Q: What does a learned potential, harmonic, at constant volume, on a structure that the potential relaxed and DFT didn't give for CsPbBr3 (space group Pnma, #62)?
A: The harmonic heat capacity at 298 K by a learned potential is 123.0 J/(mol K).

Task: estimate the PBEsol, harmonic result for RbAuBr3Cl (space group Pc, #7).
Answer: ratio of the lowest phonon gap's upper edge to its lower (1 if there is no gap) by PBEsol 1.36, zero-point energy by PBEsol 19.9 meV per atom and vibrational entropy at 298 K by PBEsol 299.4 J/(mol K)

Task: estimate the a learned potential, harmonic, on a structure that the potential relaxed and DFT didn't result for PbLa2Se4 (space group I-42d, #122).
Answer: ratio of the lowest phonon gap's upper edge to its lower (1 if there is no gap) by a learned potential 1, zero-point energy by a learned potential 20.8 meV per atom and vibrational entropy at 298 K by a learned potential 301.7 J/(mol K)

Q: What does PBEsol, harmonic, at constant volume give for ThIr2BeSi (space group I4mm, #107) (element: Ir)?
A: The harmonic heat capacity at 298 K by PBEsol is 108.5 J/(mol K).

Task: estimate the PET-OMAD, harmonic (on a structure that the potential relaxed and DFT didn't) result for Zr3ReIn2 (space group P4/mmm, #123).
Answer: ratio of the lowest phonon gap's upper edge to its lower (1 if there is no gap) by a learned potential 1, zero-point energy by a learned potential 26.1 meV per atom, vibrational entropy at 298 K by a learned potential 222.0 J/(mol K) and harmonic heat capacity at 298 K by a learned potential 143.4 J/(mol K)

Task: estimate the r2SCAN, harmonic result for W2Te3O15 (space group P2/c).
Answer: vibrational entropy at 298 K by r2SCAN 340 J/(mol K), lowest phonon among the waves that double the cell (negative if imaginary) by r2SCAN 13 cm⁻¹, highest phonon at Γ without the LO shift by r2SCAN 1066 cm⁻¹, mean phonon frequency by r2SCAN 409 cm⁻¹, zero-point energy by r2SCAN 76.0 meV per atom and most imaginary phonon (negative, or 0 if there is none) by r2SCAN 0 cm⁻¹

Task: estimate the PBEsol, harmonic result for LiLaSbAs (space group P4/nmm).
Answer: ratio of the lowest phonon gap's upper edge to its lower (1 if there is no gap) by PBEsol 1.83, zero-point energy by PBEsol 32.4 meV per atom and vibrational entropy at 298 K by PBEsol 138.8 J/(mol K)

Task: estimate the DFT-PBEsol result for Zr2NbB6 (space group R-3m, #166).
Answer: mean linear thermal expansion coefficient at 300 K 4.903 10⁻⁶/K, mean Grüneisen parameter at 300 K 1.427, heat capacity at constant pressure at 300 K 145.62 J/(mol K) and entropy at 298.15 K 107.82 J/(mol K)

Task: estimate the DFT-PBEsol result for AlB2-type ScB2 (space group P6/mmm, #191) (at 15 GPa).
Answer: lowest optical phonon at the zone centre (negative if imaginary) 468.2 cm⁻¹, mean linear thermal expansion coefficient at 300 K 4.097 10⁻⁶/K, thermal expansion coefficient across the c axis at 300 K 2.955 10⁻⁶/K, thermal expansion coefficient along the c axis at 300 K 6.381 10⁻⁶/K, mean Grüneisen parameter at 300 K 1.145 and heat capacity at constant pressure at 300 K 45.81 J/(mol K)
Experimentally, ScB2 (AlB2 type, P6/mmm) at ambient pressure has a linear thermal expansion coefficient of 7.6 10⁻⁶/K (along c, 293 to 873 K, X-ray diffraction). Experimentally, ScB2 (P6/mmm) at ambient pressure has a linear thermal expansion coefficient of 7.1 10⁻⁶/K (293 to 873 K, average over directions).

Q: What does r2SCAN+rVV10, harmonic, at constant volume give for niningerite (MgS)?
A: The harmonic heat capacity at 298 K by r2SCAN is 44.8 J/(mol K).
In experiments on it, the heat capacity is 45.6 J/(mol K) (298 K).

Q: What does DFT-PBEsol give for CaAg3 (space group Pm-3m, #221)?
A: The mean linear thermal expansion coefficient at 300 K is 29.25 10⁻⁶/K, the mean Grüneisen parameter at 300 K is 2.897, the heat capacity at constant pressure at 300 K is 105.72 J/(mol K) and the entropy at 298.15 K is 184.60 J/(mol K).

Q: What does PET-OMAD, quasi-harmonic to first order, at constant pressure (on a structure that the potential relaxed and DFT didn't) give for ReSbO6 (space group Ima2)?
A: The heat capacity at constant pressure at 300 K by a learned potential is 145.6 J/(mol K).

Q: What does a learned potential, quasi-harmonic to first order, at constant pressure, on a structure that the potential relaxed and DFT didn't give for NaSc4P4 (space group P4/nmm)?
A: The heat capacity at constant pressure at 300 K by a learned potential is 202.5 J/(mol K).

Q: What does PET-OMAD-S (machine-learned potential) give for Hf2TiC2N (space group P-3m1, #164)?
A: The entropy at 298.15 K is 107.16 J/(mol K).

Q: What does PET-OMAD-S (machine-learned potential) give for rock salt NbC (space group Fm-3m, #225)?
A: The mean linear thermal expansion coefficient at 300 K is 8.626 10⁻⁶/K, the mean Grüneisen parameter at 300 K is 2.407, the heat capacity at constant pressure at 300 K is 38.50 J/(mol K) and the entropy at 298.15 K is 40.64 J/(mol K).
As measured, it has a linear thermal expansion coefficient of 7.21 10⁻⁶/K (as a mean over that range, from 296 to 1,273 K, by optical dilatometry, on a dense, pure sample), a heat capacity of 36.8 J/(mol K) (B1) and a standard entropy of 35.1 J/(mol K) (298 K).

Task: estimate the r2SCAN, harmonic result for YbYSn4 (space group Amm2, #38).
Answer: ratio of the lowest phonon gap's upper edge to its lower (1 if there is no gap) by r2SCAN 1, zero-point energy by r2SCAN 18.2 meV per atom and vibrational entropy at 298 K by r2SCAN 273.6 J/(mol K)